Computed values

When CdAgAcSe$_{3}$ (space group Cmcm, no. 63) is calculated with r²SCAN, the formation energy is -1.18 eV/atom.
When Gd$_{4}$C$_{2}$H$_{2}$Se (space group R$\bar{3}$m, no. 166) is calculated with HSE06, the formation energy is -0.82 eV/atom.
When GaYN$_{2}$ (space group P3m1, no. 156) is calculated with LDA, the formation energy is -1.16 eV/atom.
When BiTe$_{2}$Se (space group Cmcm, no. 63) is calculated with r2SCAN+rVV10, the formation energy is -0.12 eV/atom.
We ran r2SCAN+rVV10 on NiTiK$_{2}$H$_{6}$ (space group P$\bar{3}$m1, no. 164) (NSP calculation) and found that its formation energy is -0.14 eV/atom.
When Co$_{5}$Li$_{4}$O$_{9}$ (space group C2/m, no. 12) is calculated with r2SCAN+U, the formation energy is -1.59 eV/atom.
We ran PET-OMAD-S (machine-learned potential) on HfBe7 (space group P-6m2) and found that its formation energy is 0.23 eV/atom.
When AuTl$_{4}$Br$_{3}$ (space group I$\bar{4}$3m, no. 217) is calculated with r2SCAN+rVV10, the formation energy is -0.64 eV/atom.
When Ca2MnCuSi2 (space group P-4m2) is calculated with r²SCAN, the formation energy is -0.46 eV/atom.
We ran r²SCAN on NiBa$_{3}$S$_{5}$ (space group I4/mcm, no. 140) and found that its formation energy is -1.62 eV/atom.
Measurements on PtMg (P213) find a formation enthalpy of -157 kJ/mol (at 298 K, by solution calorimetry). When PtMg (space group P4/mmm, no. 123) is calculated with r²SCAN, the formation energy is -0.92 eV/atom.
We ran r2SCAN+D4 on Ga(BH4)Cl2 (space group P21/m) and found that its formation energy is -0.44 eV/atom.
We ran optB88-vdW on SnCs$_{2}$Br$_{5}$Cl (space group I4mm, no. 107) and found that its formation energy is -1.65 eV/atom.
When Ta$_{2}$CN (space group R$\bar{3}$m, no. 166) is calculated with PBE, the formation energy is -0.77 eV/atom.
We ran RPBE on CrCaS$_{4}$ (space group I4$_{1}$/amd, no. 141) (remark: doubtful: it includes the strain energy of another functional's geometry) and found that its formation energy is -0.71 eV/atom.
We ran PET-OMat-S+D3(BJ) (machine-learned potential) on a sheet of WSSe and found that its formation energy is -0.37 eV/atom.